Simulation summary

* Ca2MgSi2 (P4/mbm): r²SCAN unscreened plasma frequency 3.21 eV, rms Fermi velocity ⟨v_F²⟩^(1/2) 4.36 ×10⁵ m/s, ρλ 23.0 ×10⁻¹⁶ Ω m², ω$_{p}$,min 2.97 eV, max. plasma freq. 3.64 eV, resistivity × MFP along the best axis 14.9 ×10⁻¹⁶ Ω m²
* monoclinic KTlSe (potassium thallium selenide) (P2$_{1}$/m): HSE06 formation energy -0.82 eV atom⁻¹
* AgVOF4 (P21/c): r2SCAN + SOC (remark: The holes are so heavy that they may hop rather than move in bands, which the calculation assumes) intrinsic electrical conductivity divided by the relaxation time at 900 K 0.00013 ×10¹⁸ per Ω m s
* cubic HfIrCuIn intermetallic (F-43m): r²SCAN wavelength of the dip in reflectivity 560 nm, reflectance at the local minimum of the reflection spectrum 36 %
* MgSb$_{2}$O$_{6}$(100) (P4$_{2}$/mnm) on a PbSe(100) (Fm-3m) substrate: r2SCAN+rVV10 interfacial work of separation 0.55 J/m^2, minimum interfacial distance 2.28 Å, interface dipole Δ 1.48 eV
* monoclinic SrGdAgS$_{3}$ (strontium gadolinium silver sulfide) (C2/m): r²SCAN energy above the convex hull 0.0 meV/atom, cohesive energy 4.78 eV atom⁻¹, density ρ 5.26 g/cm3
* hexagonal LaRhPdIn intermetallic (P-6m2): r²SCAN imaginary part of the interband dielectric function at 3 eV 9.3, imaginary part of the interband dielectric function at 5 eV 6.7
* orthorhombic Y$_{3}$InC$_{3}$ (yttrium indium carbide) (Pmma): HSE06 computed band gap 0.00 eV
* MgW4O12 (P1): r2SCAN+U (remark: One compound that might be among its lowest competing phases, W8O21 (from the Materials Project, space group Pbam, with 116 atoms in its primitive cell), went uncalculated, so the energy above the hull may be too low) energy above the convex hull 79 meV/atom
* Mg6Cu16Si7 (Fm-3m): r²SCAN lightness in the CIE L*a*b* color space 82, a* value -1, CIE 1976 b* coordinate 5, colour coordinate C* (CIELAB) 5
* orthorhombic Bi$_{2}$CrO$_{6}$ (bismuth chromium oxide) (Aea2): r²SCAN closest Cr–O contact distance 1.63 Å, closest Bi–O contact distance 2.28 Å
* triclinic H$_{2}$CuFe$_{2}$As$_{2}$O$_{10}$ (P-1), $\mathrm{V_{O}}^{0}$ center (next to 1 As and 1 Fe), 34-atom supercell, referenced to the pure elements: r²SCAN (remark: not the ground state) ΔE$_{f}$ 2.49 eV
* tetragonal ordered Cd$_{0.8}$Hg$_{0.2}$Se$_{0.2}$Te$_{0.8}$ (I-4), ε_[110] = -1.2%, uniaxial: Stillinger-Weber (force field) strain-induced change in total energy 0.725 meV/atom, uniaxial stress σ (positive in tension) -0.603 GPa
* monoclinic gallium oxide, $\mathrm{Al_{Ga}}$-$\mathrm{Ge_{Ga}}$ complex: r²SCAN E$_{bind}$ for $\mathrm{Al_{Ga}}^{0}$ + $\mathrm{Ge_{Ga}}^{1+}$ ⇌ ($\mathrm{Al_{Ga}}$-$\mathrm{Ge_{Ga}}$)$^{1+}$ (energy cost of separating the pair) 0.02 eV
* tetragonal CaPt$_{3}$P (calcium platinum phosphide) (P4/nmm), (100)-oriented surface, terminated by a half-occupied layer of CaPtP, with 2 Pt beneath: r²SCAN surface energy 1.16 J/m^2
* tetragonal ordered Zr$_{0.5}$Ti$_{1.5}$Fe (P4/mmm): r2SCAN + SOC magnetocrystalline anisotropy constant -0.29 MJ/m³, MAE -0.083 meV per magnetic atom
* orthorhombic Fr$_{3}$TlAs$_{2}$ (francium thallium arsenide) (Ibam): r2SCAN+rVV10 Tl-site V$_{zz}$ -3.09 ×10²¹ V/m², asymmetry parameter of the electric field gradient at Tl 0.61, As-site V$_{zz}$ -21.0 ×10²¹ V/m², asymmetry parameter of the electric field gradient at As 0.23, modulus of the arsenic nuclear quadrupole coupling e²Qq/h 158 MHz, highest ν$_{NQR}$(As) 79.6 MHz
* orthorhombic CsCuCl$_{2}$F (Fmmm): r2SCAN+rVV10 shifted to the HSE06 gap refractive index n (λ → ∞) 2.03, ε$_{inf}$ 4.14, real refractive index (589 nm) 2.29, Δn(λ → ∞) 0.695, birefringence Δn at 589 nm 1.105, lowest photon energy with direct absorption coefficient α$_{dir}$ ≥ 1 μm⁻¹ 2.63 eV
* orthorhombic MnWN$_{2}$ (manganese tungsten nitride) (Pbcm): r2SCAN shifted to the HSE06 gap refractive index n (λ → ∞) 3.56, ε$_{inf}$ 12.7, real refractive index (589 nm) 4.54, Δn(λ → ∞) 0.240, birefringence Δn at 589 nm 0.440, lowest photon energy with direct absorption coefficient α$_{dir}$ ≥ 1 μm⁻¹ 1.88 eV
* tetragonal Mg$_{2}$LaZn$_{2}$ intermetallic (I4/mmm), -3% biaxial strain parallel to (110): r²SCAN (remark: without LO-TO splitting) top zone-centre optical mode 299 1/cm
* cubic perovskite strontium cobaltite: GGA-PBEsol majority-spin plasma energy 3.5 eV, N(E$_{F}$) for majority spin 0.082 per eV per atom, EPC constant λ (majority spin) 0.37, λ$_{tr}$ (majority spin) 0.52, ω$_{p}$ for minority-spin electrons 3.3 eV, minority-spin electronic density of states N_↓(E$_{F}$) 0.53 per eV per atom
* Bi2O2Se (I4/mmm), O 1s core level, reference: IrO2, in space group 136: r²SCAN E$_{B}$ measured from E$_{VBM}$ 528.96 eV, ΔBE -1.04 eV, initial-state contribution to the core-level shift -1.47 eV, final-state contribution to the core-level shift 0.43 eV
* monoclinic WCr$_{5}$Ir$_{6}$ intermetallic (P2/m): r²SCAN magnetic moment 0.00 μ_B/atom
* monoclinic Mg(HSO$_{4}$)$_{2}$·H$_{2}$O (P2$_{1}$/c): r2SCAN+rVV10 mean atomic volume 9.8 Å3/atom [measured: volume 10.22 Å³/atom (diffraction)]
* tetragonal GdBi$_{2}$O$_{4}$Cl (P4/mmm), (001)-oriented surface, terminated by a half-occupied layer of Cl, with Bi beneath, from the bulk band edges: r²SCAN E$_{vac}$ − E$_{VBM}$ 6.97 eV
* C12H17N3O2S (P-1): r2SCAN+rVV10 mean Bader atomic volume of carbon 8.3 Å3, mean Bader atomic volume of hydrogen 6.2 Å3, mean Bader atomic volume of oxygen 15.7 Å3, mean Bader atomic volume of nitrogen 16.8 Å3, mean Bader atomic volume of sulfur 26.0 Å3
* HfPd6Zn (P4/mmm), -0.75% biaxial strain in the (001) plane: HISS computed band gap 0.00 eV
* tetragonal Sc$_{4}$Pb$_{2}$C (scandium lead carbide) (I4/mmm): Meep, on r2SCAN wire-grid PER at 193 nm 11.3 dB, wire grid polarizer transmission (193 nm) 28 %
* Pb5SeTe4 (C2/m), +3% biaxial strain in the (010) plane: r²SCAN mean atomic volume 35.1 Å3/atom
* cubic HfCoRuGa intermetallic (F-43m): HSE06 computed band gap 0.16 eV
* ZnIn6Sb2 (P-62m): r2SCAN+rVV10 Fermi-level density of states g(E$_{F}$) in the presence of SOC 0.46 per eV per atom
* PdPtS4 (C2/m): r2SCAN+rVV10 elastic constant C$_{44}$ 52.1 GPa, elastic constant C$_{55}$ 12.7 GPa, elastic constant C$_{66}$ 8.8 GPa, elastic constant C$_{15}$ -0.1 GPa, elastic constant C$_{25}$ -4.4 GPa, elastic constant C$_{35}$ -22.9 GPa